Calculated properties

formula & space group & case & measured & theory & remark & result \\
\hline
tetragonal PbCaHf$_2$O$_6$ & P4/mmm, no. 123 & at 3 GPa & - & GGA-PBE & doubtful & directionally averaged hole effective mass (harmonic mean) 1.469 mₑ \\
Heusler ZrPd2Al & Fm-3m & - & - & GGA-PBEsol & without LO-TO splitting & top zone-centre optical mode 243 cm-1 \\
orthorhombic FeAlO$_2$(OH)$_2$ & Fdd2, no. 43 & - & - & HSE & - & calculated band gap 3.62 eV \\
cubic Ba$_3$SbI$_3$ & Pm-3m, no. 221 & - & - & r2SCAN+rVV10 & - & average volume per atom 48.5 Å³/atom \\
L12 LaPb3 & Pm-3m & - & formation enthalpy -229 kJ/mol, or -0.594 eV per atom (at 300 K, by direct isoperibol calorimetry) & BEEF-vdW & - & ΔE$_f$ -0.41 eV atom⁻¹ \\
chalcopyrite ZnSiAs2 & I-42d & - & - & HSE & - & average volume per atom 21.7 Å³/atom \\
rhombohedral HgMnO$_3$ & - & - & - & r2SCAN+U & - & volumetric mass density 9.39 g/cm^3; decomposition energy (negative if stable) 134 meV/atom \\
orthorhombic PbTi$_2$SnO$_6$ & Pmm2, no. 25 & - & - & GGA-PBEsol & - & volumetric mass density 6.58 g/cm^3 \\